DFT results

PET-OMAD-S (machine-learned potential) gives Al2PN (P-4m2) (remark: without LO-TO splitting) a top optical phonon of 533 cm⁻¹.
r²SCAN gives K4SiO4 (P21/c) an energy of formation of -2.21 eV per atom.
DFT-LDA predicts that Pb4Te3Se (Pm-3m) (remark: doubtful: the cell and its end members may not have kept one structure) has an energy of mixing from PbSe and PbTe in the Fm-3m structure of 23.24 meV/atom.
PET-OMat-S (machine-learned potential) gives ZrGeH2 (Pmm2) (remark: doubtful: it relaxed to a cell whose proportions differ from the given one's by over 8%) a lowest optical phonon at the zone centre (negative if imaginary) of -429.3 cm⁻¹.
PBE+D3(BJ) gives a freestanding sheet of Sb6SSe2Te6 (Cm) (1 ML) a cleavage energy of 0.46 J/m².
CHGNet 0.3.0 (machine-learned potential) predicts that A15 Mo3Ir has a volume of 15.5 Å³ per atom.
r²SCAN gives MgAgAs-type ScAuSn a mean electron mass of 0.54 electron masses.
r2SCAN+rVV10 gives antifluorite Li2Te a volume of 22.8 Å³ per atom. When it is measured, the volume is 22.93 Å³/atom (diffraction).
r2SCAN+rVV10 gives beryllium hafnium nitride (BeHfN2) (I-42d) a density of 9.03 g/cm³ and a cohesive energy of 6.34 eV/atom.
HSE gives Tl3TaTe4 (I-43m) a calculated least direct gap of 2.16 eV.
r2SCAN+rVV10, for one domain at 0 K gives RbGeI3 (Cc) a size of the longitudinal piezoelectric coefficient d along c of 28.7 pC/N.
GGA-PBEsol predicts that indium phosphide (InP) (+2.4% axial strain along [111] at fixed cross-section) has a mean electron mass of 0.03 electron masses. Experimentally, unstrained InP (zincblende, F-43m) has an electron mass of 0.077 m_e (300 K).
r²SCAN predicts that La3Ni2Ge2As (R-3m) has an energy of formation of -1.00 eV per atom.
r²SCAN gives Ti2TcSi6 (I4/mmm) an energy of formation of -0.41 eV per atom.
r2SCAN+SOC gives a freestanding sheet of titanium tin selenide (TiSnSe4) (P2/m) (number of layers: 4) (remark: doubtful: it includes the strain energy of another functional's geometry) a cleavage energy of 0.03 J/m².
r2SCAN+U gives iron palladium chloride (FePdCl6) (C2) a density of 3.14 g/cm³.
r2SCAN+U+V (U and V by linear response) predicts that iron vanadium fluoride (Fe2VF6) (P42/mnm) (element: V) has a largest moment of an atom by r2SCAN+U+V of 3.48 μB.
time-dependent LDA predicts that technetium platinum boride (TcPtB) (R-3m) has a main peak of electron energy loss by TDDFT of 29.3 eV.
r²SCAN predicts that lithium bismuth selenide (LiBiSe2) (I41/amd) has an energy of formation of -0.79 eV per atom.
GGA-PBEsol gives SiGe (P3m1) a calculated smallest direct gap of 1.004 eV.
r2SCAN+U+rVV10 predicts that potassium lithium molybdenum chloride (K2LiMoCl6) (R3) (remark: the magnetic order is undecided) has a net moment of 0.10 μB per atom.
r²SCAN predicts that strontium iron oxide (SrFe2O4) (Cmc21) has a density of 4.45 g/cm³, an energy above competing phases of -26 meV/atom and a cohesive energy of 5.38 eV/atom.
GGA-PBEsol gives HfZrGeSi (P4/mmm) a lowest optical phonon at the zone centre (negative if imaginary) of 85.99 cm⁻¹, a resistivity from phonons at 300 K (in the basal plane) of 35.36 μΩ cm, a resistivity from phonons at 300 K (along c) of 35.72 μΩ cm, an electron-phonon coupling constant λ of 0.224 and an electrons' mean free path at 300 K of 11.65 nm.
r²SCAN gives Ta3C2S2 (R-3m) a density of 9.96 g/cm³, a cohesive energy of 7.35 eV/atom and a states at Fermi level of 0.39 per eV per atom.
G₀W₀@r2SCAN gives Sr3LaSbTe3 (P4/mmm) (start: r²SCAN) a least direct gap by G0W0 from r2SCAN of 0.61 eV and an excess of the least direct gap over the band gap by G0W0 from r2SCAN of 0.00 eV.
HSE gives strontium gold arsenide (Sr2AuAs) (Fm-3m) a calculated least direct gap of 1.08 eV.
SevenNet-l3i5 (machine-learned potential) gives CdSnO3 (R32) a shear modulus (Hill average) of 42.61 GPa, a Young's modulus (Hill average) of 115.9 GPa, an elastic constant C11 of 213.7 GPa, an elastic constant C12 of 134.5 GPa, an elastic constant C13 of 91.61 GPa and an elastic constant C33 of 192.4 GPa.
r²SCAN gives HfRuTe (F-43m) a density of 11.02 g/cm³, an energy above competing phases of 65 meV/atom and a cohesive energy of 5.70 eV/atom.
GGA-PBEsol predicts that cadmium magnesium nitride (CdMg2N2) (P-3m1) has a volume of 12.6 Å³ per atom.
GGA-PBE gives CsCr2NS2 (Pmm2) a density of 4.53 g/cm³, an energy above competing phases of 27 meV/atom and a cohesive energy of 4.13 eV/atom.
r²SCAN gives Na3PO4 (Pnma) (remark: without LO-TO splitting) a top optical phonon of 1091 cm⁻¹.
r²SCAN predicts that intermetallic RhGa3 (Cmcm) has a density of 8.31 g/cm³, an energy above competing phases of 0 meV/atom, a cohesive energy of 3.94 eV/atom and a states at Fermi level of 0.30 per eV per atom.